With PBEsol, we obtain for GaAs (gallium(III) arsenide) an average linear CTE at 300 K of 6.199 10⁻⁶/K, a mode-averaged Grüneisen parameter at T = 300 K of 0.756, a C_P(T = 300 K) of 46.72 J/(mol K) and a third-law entropy at 298.15 K of 66.08 J/(mol K). In the lab, it shows a linear thermal expansion coefficient of 5.7 10⁻⁶/K (rounded guide value), a Grüneisen parameter of 0.72 (298 K), a heat capacity of 50.6 J/(mol K) (zincblende, 300 K) and a standard entropy of 15.34 cal/(mol K) (single crystal, 298 K).
With PBEsol, harmonic, we obtain for Tl3SbSe3 [R3m, #160] a top-to-bottom frequency ratio of the lowest-lying gap in the PBEsol phonon spectrum (1 when there is no gap) of 1.12, a PBEsol zero-point energy of 14.8 meV atom⁻¹ and a PBEsol vibrational entropy S_vib at 298 K of 385.0 J/(mol K).
Calculations on Ag2AlGaTe4 [I-4, #82] with PET-OMAD-S (machine-learned potential) yield an average linear CTE at 300 K of 6.925 10⁻⁶/K, a mode-averaged Grüneisen parameter at T = 300 K of 0.734, a C_P(T = 300 K) of 191.92 J/(mol K) and a third-law entropy at 298.15 K of 345.84 J/(mol K).
With PBEsol, we obtain for MgZnTe2 [P3m1, #156] a third-law entropy at 298.15 K of 162.12 J/(mol K).
With a learned potential, harmonic, at constant volume, on a structure that the potential relaxed and DFT didn't, we obtain for Te4O11F2 [C2, #5] a lattice specific heat C_v at 298 K (harmonic phonons, ML potential) of 296 J/(mol K).
With a learned potential, harmonic, at constant volume, on a structure that the potential relaxed and DFT didn't, we obtain for KMg4B3O9 [P2/c, #13] a lattice specific heat C_v at 298 K (harmonic phonons, ML potential) of 269 J/(mol K).
With PBEsol, we obtain for cubic barium difluoride (BaF2) [Fm-3m, #225] an average linear CTE at 300 K of 18.00 10⁻⁶/K, a mode-averaged Grüneisen parameter at T = 300 K of 1.682, a C_P(T = 300 K) of 71.64 J/(mol K) and a third-law entropy at 298.15 K of 95.40 J/(mol K). Measurements on BaF2 (Fm-3m) find a Grüneisen parameter of 1.61 (from thermal expansion, bulk modulus and specific heat, thermoelastic data), a heat capacity of 72.2 J/(mol K) (298 K) and a standard entropy of 96.4 J/(mol K) (298 K).
With r2SCAN+rVV10, harmonic, we obtain for CsLi2AsS4 [I-42m, #121] (element: Li) a r2SCAN first phonon gap ω_top/ω_bottom (no gap = 1) of 1.21, a ZPVE (r²SCAN) of 37.8 meV atom⁻¹, a vibrational entropy S_vib at 298 K (r2SCAN) of 252.8 J/(mol K), a harmonic vibrational heat capacity at 298 K calculated with r2SCAN of 180.8 J/(mol K), an average vibrational frequency of Li (r2SCAN) of 229 cm⁻¹ and a one-dimensional root-mean-square displacement of lithium at 298 K from r2SCAN of 0.186 Å.
Calculations on In4P3As [P-43m, #215] with PET-OMAD-S (machine-learned potential) yield a minimum optical phonon frequency ω_min at the Γ point (imaginary modes negative) of 59.97 cm⁻¹, an average linear CTE at 300 K of 4.638 10⁻⁶/K, a mode-averaged Grüneisen parameter at T = 300 K of 0.592, a C_P(T = 300 K) of 183.76 J/(mol K) and a third-law entropy at 298.15 K of 270.64 J/(mol K).
Calculations on PoTe [Fm-3m] with PBEsol, harmonic yield a top-to-bottom frequency ratio of the lowest-lying gap in the PBEsol phonon spectrum (1 when there is no gap) of 1, a PBEsol zero-point energy of 12.8 meV atom⁻¹ and a PBEsol vibrational entropy S_vib at 298 K of 109.4 J/(mol K).
Calculations on AlB2-type TiB2 [P6/mmm] with PBEsol yield an average linear CTE at 300 K of 4.640 10⁻⁶/K, a mode-averaged Grüneisen parameter at T = 300 K of 1.286, a C_P(T = 300 K) of 43.38 J/(mol K) and a third-law entropy at 298.15 K of 26.904 J/(mol K). In experiments on it, the linear thermal expansion coefficient is 7.5 10⁻⁶/K (polycrystal, 298 to 1273 K), the heat capacity is 42.87 J/(mol K) (polycrystal, 293 K, evaluated fit to published specific heat data) and the standard entropy is 28.5 J/(mol K) (hexagonal, 298 K).
With PET-OMAD-S (machine-learned potential), we obtain for WC-type zirconium monosulfide (ZrS) a minimum optical phonon frequency ω_min at the Γ point (imaginary modes negative) of 320.8 cm⁻¹, an average linear CTE at 300 K of 7.358 10⁻⁶/K, a mode-averaged Grüneisen parameter at T = 300 K of 1.447, a C_P(T = 300 K) of 44.62 J/(mol K) and a third-law entropy at 298.15 K of 48.04 J/(mol K).
With PBEsol, harmonic, at constant volume, we obtain for Ca2GaAlSi2 [Imm2, #44] an isochoric heat capacity at T = 298 K from harmonic lattice dynamics (DFT-PBEsol) of 136.2 J/(mol K).
With PET-OMAD-S (machine-learned potential), we obtain for NbAs (niobium monoarsenide) [I4_1md, #109] a minimum optical phonon frequency ω_min at the Γ point (imaginary modes negative) of 139.4 cm⁻¹, an average linear CTE at 300 K of 7.627 10⁻⁶/K, a mode-averaged Grüneisen parameter at T = 300 K of 1.571, a C_P(T = 300 K) of 46.58 J/(mol K) and a third-law entropy at 298.15 K of 57.28 J/(mol K). Measurements on NbAs (I41md) find a heat capacity of 46.08 J/(mol K) (Weyl semimetal phase, single crystal, 300 K, thermal relaxation calorimetry).
With PBEsol, quasi-harmonic to first order, at constant pressure, we obtain for Hf6OsSb2 [P-62m] an isobaric heat capacity C_p at 300 K (PBEsol) of 225.9 J/(mol K).
With PBEsol, harmonic, we obtain for TmPtGa [Pnma, #62] a PBEsol vibrational entropy S_vib at 298 K of 123.9 J/(mol K), a PBEsol-calculated frequency of the lowest-lying cell-doubling phonon (negative for an unstable mode) of 29 cm⁻¹, a highest Γ-point phonon frequency without LO-TO splitting (PBEsol) of 209 cm⁻¹, a PBEsol mean phonon frequency ⟨ω⟩ of 121 cm⁻¹, a PBEsol zero-point energy of 22.4 meV atom⁻¹ and a top-to-bottom frequency ratio of the lowest-lying gap in the PBEsol phonon spectrum (1 when there is no gap) of 1.12.
Calculations on SrErMg2 [P4/mmm, #123] with PBEsol, quasi-harmonic to first order, at constant pressure, with the electrons' part, if any yield an isobaric heat capacity C_p at 300 K (PBEsol) of 101.2 J/(mol K).
With PBEsol, we obtain for zircon-type lutetium orthophosphate (LuPO4) [I4_1/amd, #141] an average linear CTE at 300 K of 4.527 10⁻⁶/K, a basal-plane linear expansion coefficient α_⊥ at 300 K of 4.159 10⁻⁶/K, a CTE ∥ c at 300 K of 5.263 10⁻⁶/K, a mode-averaged Grüneisen parameter at T = 300 K of 0.858, a C_P(T = 300 K) of 100.98 J/(mol K) and a third-law entropy at 298.15 K of 99.42 J/(mol K). When it is measured, the linear thermal expansion coefficient is 6.44 10⁻⁶/K (zircon, 298 to 1273 K, average over axes, high-temperature XRD), the linear thermal expansion coefficient is 6 10⁻⁶/K (in the basal plane, 298 to 1273 K, high-temperature powder XRD), the linear thermal expansion coefficient is 7.25 10⁻⁶/K (zircon, along c, 298 to 1273 K, high-temperature XRD), the heat capacity is 99.72 J/(mol K) (298.15 K, fit to adiabatic and drop calorimetry) and the standard entropy is 99.72 J/(mol K) (298.15 K, adiabatic calorimetry).
With PET-OMAD-S (machine-learned potential), we obtain for half-Heusler TiNiSi a minimum optical phonon frequency ω_min at the Γ point (imaginary modes negative) of 302.6 cm⁻¹, an average linear CTE at 300 K of 7.501 10⁻⁶/K, a mode-averaged Grüneisen parameter at T = 300 K of 1.368, a C_P(T = 300 K) of 65.43 J/(mol K) and a third-law entropy at 298.15 K of 65.28 J/(mol K).
With PBEsol, quasi-harmonic to first order, at constant pressure, with the electrons' part, if any, we obtain for otavite (cadmium(II) carbonate) (CdCO3) an isobaric heat capacity C_p at 300 K (PBEsol) of 82.0 J/(mol K). In the lab, CdCO3 (R-3c) shows a heat capacity of 82 J/(mol K) (298 K).
Calculations on LuIrC2 [Amm2, #38] with a learned potential, quasi-harmonic to first order, at constant pressure, on a structure that the potential relaxed and DFT didn't yield a molar heat capacity C_p at 300 K using a machine-learning force field of 76.8 J/(mol K).
With PBEsol, we obtain for half-Heusler yttrium platinum bismuth (YPtBi) a minimum optical phonon frequency ω_min at the Γ point (imaginary modes negative) of 116.3 cm⁻¹, an average linear CTE at 300 K of 9.865 10⁻⁶/K, a mode-averaged Grüneisen parameter at T = 300 K of 1.794, a C_P(T = 300 K) of 73.83 J/(mol K) and a third-law entropy at 298.15 K of 124.80 J/(mol K).
With PET-OMAD-S (machine-learned potential), we obtain for L21 ScPd2Ga a minimum optical phonon frequency ω_min at the Γ point (imaginary modes negative) of 94.49 cm⁻¹, an average linear CTE at 300 K of 16.31 10⁻⁶/K, a mode-averaged Grüneisen parameter at T = 300 K of 2.579, a C_P(T = 300 K) of 99.20 J/(mol K) and a third-law entropy at 298.15 K of 156.44 J/(mol K).
With a learned potential, harmonic, on a structure that the potential relaxed and DFT didn't, we obtain for NaSi3BO8 [C2] (element: Na) a first phononic band gap edge ratio from a machine-learned interatomic potential (upper/lower, 1 when there is no gap) of 1.05, a zero-point vibrational energy (ZPVE) from a machine-learning interatomic potential of 105.5 meV atom⁻¹, a vibrational contribution to the entropy at T = 298 K (ML potential) of 178 J/(mol K) and a centroid of the Na partial VDOS from a machine-learned force field (MLFF) of 163 cm⁻¹.
Calculations on KRe3O2N4 [Amm2, #38] (element: K) with PBEsol, harmonic yield a top-to-bottom frequency ratio of the lowest-lying gap in the PBEsol phonon spectrum (1 when there is no gap) of 1.58, a PBEsol zero-point energy of 78.2 meV atom⁻¹, a PBEsol vibrational entropy S_vib at 298 K of 173 J/(mol K), an average K vibrational frequency (PBEsol) of 110 cm⁻¹ and a PBEsol ⟨F⟩ of K of 32 N/m.
Calculations on KH [Fm-3m] with PET-OMAD-S (machine-learned potential) (remark: doubtful) yield an average linear CTE at 300 K of 45.69 10⁻⁶/K, a mode-averaged Grüneisen parameter at T = 300 K of 1.399, a C_P(T = 300 K) of 39.64 J/(mol K) and a third-law entropy at 298.15 K of 52.60 J/(mol K). Experiment gives KH (Fm-3m) a linear thermal expansion coefficient of 39 10⁻⁶/K (293 to 673 K) and a heat capacity of 37.91 J/(mol K) (B1, 298 K).
With PBE, we obtain for B1 potassium fluoride (KF) (under 10 GPa pressure) a C_P(T = 300 K) of 46.02 J/(mol K) and a third-law entropy at 298.15 K of 55.84 J/(mol K). Experiment gives KF (Fm-3m) at ambient pressure a heat capacity of 49.04 J/(mol K) (298 K) and a standard entropy of 66.57 J/(mol K) (298 K).
Calculations on rock-salt KCl [Fm-3m] with PBEsol yield an average linear CTE at 300 K of 37.49 10⁻⁶/K, a mode-averaged Grüneisen parameter at T = 300 K of 1.588, a C_P(T = 300 K) of 51.14 J/(mol K) and a third-law entropy at 298.15 K of 82.82 J/(mol K). Experimentally, it has a linear thermal expansion coefficient of 36.6 10⁻⁶/K (300 K), a Grüneisen parameter of 1.53 (3-layer polytype, from measured expansion and compressibility, Cv taken as 3R), a heat capacity of 51.3 J/(mol K) (298 K) and a standard entropy of 82.59 J/(mol K) (sylvite, 298 K).
Calculations on Zr5Pb3P [P6_3/mcm, #193] with PET-MAD, by thermodynamic integration yield a melting point predicted by a universal machine-learning interatomic potential of 2016 K, a latent heat of fusion (universal MLIP) of 340.2 kJ/mol and a volume change on melting (universal potential) of 10.7 %.
Calculations on MgSr [Pm-3m] with PET-OMAD-S (machine-learned potential) yield an average linear CTE at 300 K of 26.04 10⁻⁶/K, a mode-averaged Grüneisen parameter at T = 300 K of 1.347, a C_P(T = 300 K) of 50.16 J/(mol K) and a third-law entropy at 298.15 K of 87.12 J/(mol K).
Calculations on Na3Mg2Cd4P5 [R-3m] with PBEsol, harmonic yield a top-to-bottom frequency ratio of the lowest-lying gap in the PBEsol phonon spectrum (1 when there is no gap) of 1, a PBEsol zero-point energy of 30.8 meV atom⁻¹ and a PBEsol vibrational entropy S_vib at 298 K of 517 J/(mol K).
Calculations on LiAgBr2 [R-3m, #166] (temperature: 300) with self-consistent phonons (a learned potential corrected by r2SCAN, on DFT's structure as the potential relaxed it when warm) yield a minimum static SCPH frequency in the supercell at 300 K with a machine-learned potential corrected to r2SCAN of 28 cm⁻¹, a lowest static phonon frequency among unit-cell-doubling modes at 300 K from SCPH using an r²SCAN-corrected interatomic potential of 28 cm⁻¹, a static-limit frequency of the softest q = 0 optical phonon at 300 K from SCPH with a machine-learned force field corrected to r²SCAN of 45 cm⁻¹, an anharmonicity measure σ^A at 300 K (SCPH, structure relaxed with an r2SCAN-corrected MLIP) of 0.51, a vibrational contribution to the free energy at 300 K by SCPH with an interatomic potential corrected to the r2SCAN level of -61.5 meV atom⁻¹ and a vibrational entropy at 300 K by SCPH in a potential corrected to r2SCAN of 179.6 J/(mol K).